Computed values

D023 ZrAl3 in I4/mmm / RPBE / unit cell dimension a: 4.041 Å / lattice parameter c: 17.438 Å; vs experiment: a = 4.009, c = 17.261 Å (diffraction)
spinel mercury indium sulfide / PBE0 / unit cell dimension a: 10.918 Å; vs experiment: a = 10.83 Å (spinel)
tetragonal AlBN2 in P-4m2, No. 115, under 7.5 GPa / DFT-r2SCAN / unit cell dimension a: 2.775 Å / lattice parameter c: 4.082 Å / ρ: 3.475 g/cc / mean distance to the closest neighbouring atom: 1.680 Å / shortest B–neighbor distance in the first coordination shell: 1.633 Å / distance from B to its farthest first-shell neighbor: 1.633 Å
hexagonal HfTiGe in P-62m, No. 189, under uniaxial strain of +2% in the [11-20] direction / DFT-r2SCAN / unit cell dimension a: 7.070 Å / lattice parameter c: 3.656 Å / ρ: 9.310 g/cc / mean distance to the closest neighbouring atom: 2.676 Å / shortest Ti–neighbor distance in the first coordination shell: 2.553 Å / distance from Ti to its farthest first-shell neighbor: 2.729 Å
tetragonal ordered GaAs0.6Sb0.4 in I-4m2, No. 119 / DFT-HSE06 / unit cell dimension a: 4.153 Å / lattice parameter c: 29.29 Å / ρ: 5.370 g/cc / mean distance to the closest neighbouring atom: 2.519 Å / separation of the closest pair of atoms: 2.494 Å
cubic Pb3WO6 in Fm-3m, No. 225, under 3 GPa / DFT-r2SCAN / unit cell dimension a: 8.540 Å / ρ: 9.614 g/cc / mean distance to the closest neighbouring atom: 2.179 Å / average distance from the Pb site to the atoms in its nearest-neighbour shell: 2.894 Å
monoclinic BaSiP2O8 in C2/m, No. 12 / DFT-HSE06 / unit cell dimension a: 7.967 Å / b lattice parameter: 4.954 Å / lattice parameter c: 7.665 Å / ρ: 3.912 g/cc / mean distance to the closest neighbouring atom: 1.643 Å / conventional-cell β: 94.14 deg
orthorhombic Mn3Co3Ni2 in Immm, No. 71 / DFT-PBEsol / unit cell dimension a: 2.922 Å / b lattice parameter: 3.868 Å / lattice parameter c: 15.40 Å / ρ: 8.758 g/cc / mean distance to the closest neighbouring atom: 2.399 Å / shortest Mn–neighbor distance in the first coordination shell: 2.377 Å
SrTl, (110)-cut slab, approximately 8 Å thick / DFT-PBEsol / unit cell dimension a: 4.021 Å / b lattice parameter: 5.687 Å / mean distance to the closest neighbouring atom: 3.459 Å / separation of the outermost nuclei along the surface normal: 5.719 Å
orthorhombic Ti2Nb2CoAl7 in Imm2, No. 44 / DFT-r2SCAN / unit cell dimension a: 3.917 Å / b lattice parameter: 3.928 Å / lattice parameter c: 23.99 Å / ρ: 4.763 g/cc / mean distance to the closest neighbouring atom: 2.715 Å
monoclinic Li2WO3(TeO3) in P21/c, No. 14 / PBE0 / unit cell dimension a: 5.382 Å / b lattice parameter: 13.076 Å / lattice parameter c: 8.510 Å / ∠(a, c): 124.87 deg
tetragonal MgSc4Cu5 in P4/mmm, No. 123 / DFT-r2SCAN / unit cell dimension a: 3.205 Å / lattice parameter c: 16.24 Å
rhombohedral Y2Hf2Rh3 in R-3m, No. 166 / DFT-r2SCAN / unit cell dimension a: 4.548 Å / lattice parameter c: 24.77 Å / ρ: 9.473 g/cc / mean distance to the closest neighbouring atom: 2.798 Å
tetragonal AgCd2InS4 in I-42m, No. 121, aluminum dopant on an indium site (Al_In), 1-in-5 replacement / DFT-r2SCAN / unit cell dimension a: 5.876 Å / lattice parameter c: 11.42 Å / average bond length at the dopant site (4 nearest neighbors): 2.271 Å / lattice volume change on a per-atom basis: -1.458 %
tetragonal Sc3CoIn2 in P4/mmm, No. 123 / DFT-PBEsol / unit cell dimension a: 3.200 Å / lattice parameter c: 11.31 Å / ρ: 6.074 g/cc / mean distance to the closest neighbouring atom: 2.882 Å / shortest Co–neighbor distance in the first coordination shell: 2.704 Å / distance from Co to its farthest first-shell neighbor: 2.704 Å
CuGeF4 in C2/c, at 9 GPa / DFT-r2SCAN / unit cell dimension a: 6.655 Å / b lattice parameter: 10.72 Å / lattice parameter c: 4.875 Å / ρ: 5.040 g/cc / mean distance to the closest neighbouring atom: 1.935 Å / shortest F–neighbor distance in the first coordination shell: 1.845 Å
hexagonal TiNb2N3 in P63mc, No. 186 / DFT-r2SCAN / unit cell dimension a: 3.179 Å / lattice parameter c: 17.47 Å / ρ: 5.987 g/cc / mean distance to the closest neighbouring atom: 1.966 Å
MgAg2SnTe4 in I-42m / DFT-r2SCAN / unit cell dimension a: 6.433 Å / lattice parameter c: 13.02 Å
tetragonal Mn3Pd5 in P4/mmm, No. 123, treated as non-magnetic / DFT-r2SCAN / unit cell dimension a: 2.651 Å / lattice parameter c: 15.13 Å / ρ: 10.88 g/cc / mean distance to the closest neighbouring atom: 2.581 Å
zircon (ZrSiO4) / DFT-r2SCAN / unit cell dimension a: 6.615 Å / lattice parameter c: 5.980 Å; vs experiment: a = 6.627, c = 5.979 Å (diffraction)
BaSn5 in P6/mmm / r2SCAN+D4 / unit cell dimension a: 5.374 Å / lattice parameter c: 7.178 Å; vs experiment: a = 5.368, c = 7.097 Å (hexagonal, AlB2-derived variant, 300 K, powder x-ray diffraction with Si internal standard)
monoclinic MgZn2S2Se in Cm, No. 8, arsenic dopant on a sulfur site (As_S) (next to 1 Mg and 3 Zn), 1-in-12 replacement / DFT-r2SCAN / unit cell dimension a: 13.15 Å / b lattice parameter: 3.970 Å / lattice parameter c: 5.566 Å / average bond length at the dopant site (4 nearest neighbors): 2.477 Å / lattice volume change on a per-atom basis: 0.993 %
tetragonal Nb2Pd in P4/nmm, No. 129 / DFT-r2SCAN / unit cell dimension a: 3.305 Å / lattice parameter c: 9.340 Å
hexagonal SrAuP in P63/mmc, No. 194, nickel dopant on a gold site (Ni_Au), 1-in-8 replacement / DFT-r2SCAN / unit cell dimension a: 4.274 Å / lattice parameter c: 8.614 Å / average bond length at the dopant site (3 nearest neighbors): 2.291 Å / lattice volume change on a per-atom basis: -1.996 %